Computed values

DFT (r2SCAN) gives CaAgTeF in P4/nmm, tetragonal an energy above the convex hull of 38 meV per atom, an atomization energy per atom of 4.10 eV/atom, a ρ_calc of 5.87 g/cm³ and a DFT+SOC formation energy of -2.070 eV/atom.
DFT (r2SCAN) predicts that CaLaMgZn in P4mm has an unscreened intraband plasma energy of 3.31 eV, a minimum Drude plasma frequency over polarization directions of 2.91 eV, a ħω of the lowest plasmon of 10.78 eV, a plasmonic quality factor −ε1/ε2 at 633 nm of 0.45, a solar-weighted absorptance of an optically thick sample of 36 % and a T_vis of a 10 nm film of 29 %.
DFT (r2SCAN) predicts that alpha′H-C2S (remark: has imaginary modes; without LO-TO splitting) has a top zone-centre optical mode of 980 cm⁻¹.
hybrid DFT (HSE06) gives magnesium niobate in Pnma, orthorhombic (remark: without LO-TO splitting) a top zone-centre optical mode of 937 cm⁻¹. In the lab, MgNb2O6 (Pbcn) shows a highest zone-centre phonon of 906.8 cm⁻¹ (powder, doped, Raman).
DFT (r2SCAN) gives LaCeH2Se2 in P-6m2, hexagonal a Vzz(La) of 8.17 ×10²¹ V/m², a η of the EFG at La of 0.03, a magnitude of the La quadrupole coupling constant of 40.7 MHz, a frequency of the uppermost La NQR line of 8.72 MHz, a Vzz(Se) of 2.87 ×10²¹ V/m² and a η of the EFG at Se of 0.06.
DFT (PBEsol) gives CoPt5 in Cmmm, orthorhombic a density of states within about 0.2 eV of the Fermi energy of 1.324 states/eV per atom, a spin polarization around the Fermi energy of -31.13 %, a maximum atom-resolved spin moment of 2.027 μB, a magnetocrystalline anisotropy energy (positive for an easy axis) of 0.333 meV per atom, a MAE density (easy axis if positive) of 3.709 MJ/m³ and an orbital moment m_orb of the most strongly magnetic element of 0.008 μB.
DFT (r2SCAN) predicts that Ti5MoCu4 in P4/mmm (on the lattice of Ti5MoRu4) has a density of states within about 0.2 eV of the Fermi energy of 0.790 states/eV per atom, a spin polarization around the Fermi energy of 2.37 % and a maximum atom-resolved spin moment of 0.825 μB.
DFT (r2SCAN) predicts that WFe4Pt5 in P4/mmm has a W 5d PDOS at EF (states/eV/W atom) of 0.75, a Fe 3d PDOS at EF (states/eV/Fe atom) of 0.72 and a Pt 5d PDOS at EF (states/eV/Pt atom) of 0.23.